{"compound": "half-Heusler TaFeSb", "space_group": "F-43m", "system": "+0.8% biaxial strain in the (111) plane", "method": "hybrid DFT (HSE06)", "computed band gap [eV]": 1.57, "expt.": "unstrained TaFeSb (F-43m): band gap = 0.53 eV (room-temperature FTIR reflectance)"}
{"compound": "La4Ni2InB6", "space_group": "R-3m", "method": "DFT (r2SCAN)", "volume [Å³/atom]": 15.9}
{"compound": "MgZrPdCu", "space_group": "F-43m", "method": "DFT (r2SCAN)", "states at the Fermi level per eV per atom of its element (Zr 4d)": 1.66, "states at the Fermi level per eV per atom of its element (Pd 4d)": 0.24, "states at the Fermi level per eV per atom of its element (Cu 3d)": 0.19}
{"compound": "CaNi4Ga8", "space_group": "I4/mmm", "method": "DFT (r2SCAN)", "absorption of a small sphere in water (400 to 700 nm) [μm²/μm³]": 13, "absorption of a small sphere in water (700 to 1350 nm) [μm²/μm³]": 4.8}
{"compound": "Zn2SiO5", "space_group": "Imm2", "system": "calculated at 600 K", "method": "DFT (r2SCAN)", "lattice thermal conductivity (a) [W/(m K)]": 3.3, "lattice thermal conductivity (b) [W/(m K)]": 2.7, "lattice thermal conductivity (c) [W/(m K)]": 3.4}
{"compound": "ordered CdTe0.25Se0.75", "space_group": "Pmm2", "system": "calculated at 300 K", "method": "r2SCAN+rVV10", "cubic forces at classical thermal displacements percent of harmonic": 24, "four phonon percent of heat carrying phonons scattering": 32, "tunnelling percent of conductivity": 3}
{"compound": "GaSnS2", "space_group": "I4/mcm", "method": "DFT (r2SCAN)", "states at Fermi level with spin-orbit coupling [per eV per atom]": 0.27}
{"compound": "Na2CuMnCl6", "space_group": "P1", "method": "r2SCAN+U", "energy above hull [meV/atom]": 37, "density [g/cm³]": 2.56}